When Pr2O2Se (P-3m1) is calculated with r²SCAN, the E_form is -3.3 eV atom⁻¹.
We ran r2SCAN, for the best-conducting or the mean polarisation on BiHf (Cmcm) (remark: above a zero of ε1 at 0.34 eV that is too damped to count) and found that its energy ħω_pl of the lowest plasma resonance (highest-conductivity or mean polarisation) is 17.26 eV.
When ScKS2 (R-3m) (start: r²SCAN) is calculated with G0W0 from r2SCAN, the smallest direct quasiparticle gap from G0W0 on top of r2SCAN is 4.42 eV and the r2SCAN-based G0W0 direct–fundamental gap difference is 0.91 eV.
When a freestanding sheet of CdI2-type PtSe2 (4 layers thick) is calculated with PBE+D3(BJ), the cleavage energy is 0.7 J/m2.
When RbO3F (R3m) is calculated with r²SCAN, the minimum optical phonon frequency ω_min at the Γ point (imaginary modes negative) is -154.9 cm⁻¹.
When CoPtNi2 (P2/m) is calculated with EAM (force field), the shear modulus (VRH average) is 65.41 GPa, the Young's modulus E in the Hill approximation is 177.0 GPa, the ν_VRH is 0.353, the longitudinal sound velocity vl (polycrystalline) is 4.659 km/s, the aggregate shear-wave velocity VS is 2.220 km/s and the θD from elastic constants is 328.3 K.
When GdCuAu (Pnma) is calculated with r²SCAN, the density is 11.63 g/cm3, the energy of cohesion is 4.35 eV atom⁻¹ and the density of states at the Fermi level is 0.637 per eV per atom.
We ran HSE06@PBE on a freestanding sheet of HfSSe (P3m1) (5 layers thick) and found that its surface EA is 4.8 eV.
We ran PET-OMat-S (machine-learned potential) on InPdLi2 (F-43m) (uniaxial strain ∥ [111]: +2%) and found that its strain energy Es is 1.692 meV/atom and its σ (uniaxial, tension positive) is 1.589 GPa.
We ran r2SCAN+rVV10 on GeOS (Cmc2_1) and found that its calculated direct band gap is 3.40 eV.
We ran GGA-PBE on Sn2In2La (P4/m) and found that its magnetization M is 0.0 μB per atom.
We ran r²SCAN on Co2YGe2 (I4/mmm) and found that its density is 7.53 g/cm3 and its density of states at the Fermi level is 0.47 per eV per atom.
Experimentally, LaGaO3 (R-3c) has a volume of 11.91 Å³/atom (diffraction). When rhombohedral LaGaO3 (R-3c) is calculated with MACE-MPA-0 (machine-learned potential), the volume is 12 Å³/atom.
We ran perturbation theory for the dielectric response (r2SCAN) on MgY2Te4 (P2/m) and found that its ε∞ (polaron model input) is 8.18.
When a sheet of As2Se3 (C2/m) (4 layers) is calculated with SevenNet-l3i5+D3(BJ) (machine-learned potential), the cleavage energy is 0.4 J/m2.
We ran optB86b-vdW on Bi2Na4Te (I4/mmm) and found that its density is 5.08 g/cm3, its energy above the convex hull of competing phases is 44 meV/atom and its density of states at the Fermi level is 0.30 per eV per atom.
When AuBr (Cmme) is calculated with HSE06 with spin-orbit coupling, the calculated band gap is 2.2 eV.
When MnScCrSe4 (P2/m) is calculated with r²SCAN (remark: the magnetic order is undecided), the largest atomic magnetic moment is 4.29 μ_B, the magnetic polarization J is 0.62 T, the absolute spin polarisation at the Fermi level is 97 % and the ferromagnetic stabilization energy relative to the lowest competing magnetic order is 0.0 meV per magnetic atom.
When LaOs2Si2 (I4/mmm) is calculated with PET-OMAD-S (machine-learned potential), the volume is 18 Å³/atom.
When CuBi2Sr2O6 (I4/mmm) is calculated with r²SCAN, the E_form is -1.8 eV atom⁻¹.
When cubic BaCl2 is calculated with r2SCAN0, the magnetization M is 0.0 μB per atom.
When Pd2TlSb (P-6m2) is calculated with DFT-LDA, the magnetization M is 0.0 μB per atom.
We ran HSE on TaAg2NaS4 (I-42m) and found that its calculated direct band gap is 3.05 eV.
When a (010)-oriented ordered Sc0.5Ga0.5N surface (Pmmn) (thickness t = 9.0 Å) is calculated with HSE, the calculated band gap is 2.8 eV.
When a neutral O-site vacancy (next to 3 Al and 1 Ga) in Al4GaCuO8 (F-43m) (28-atom cell, μi = μi(pure element)) is calculated with vdW-DF-cx (remark: doubtful: it includes the strain energy of another functional's geometry), the formation energy E_f is 5.6 eV.
When AlZnIrLi (F-43m) is calculated with GGA-PBEsol, the density is 9.08 g/cm3 and the density of states at the Fermi level is 0.32 per eV per atom.
When NbHfLuO6 (P2_1) is calculated with r²SCAN, the magnetization M is 0.0 μB per atom.
When CsNbI6 (C2/c) is calculated with r2SCAN+rVV10, the E_form is -0.9 eV atom⁻¹.
We ran DFT-LDA on a sheet of In2GaSe4 (two layers, turned 180°, Se over In) and found that its D(E) averaged from about 0.2 eV below to about 0.2 eV above EF is 0.441 states/eV per atom.
When PdRuSi2 (P4/mmm) is calculated with r2SCAN+SOC, the θD from elastic constants is 357.6 K.
When SrCeO3 (P3m1) (-1% biaxial strain in the (0001) plane) is calculated with GGA-PBE, the calculated band gap is 1.9 eV.
When BaPb2As2O8 (R-3m) is calculated with r²SCAN, the density is 7.16 g/cm3, the energy above the convex hull of competing phases is 24 meV/atom and the energy of cohesion is 4.57 eV atom⁻¹.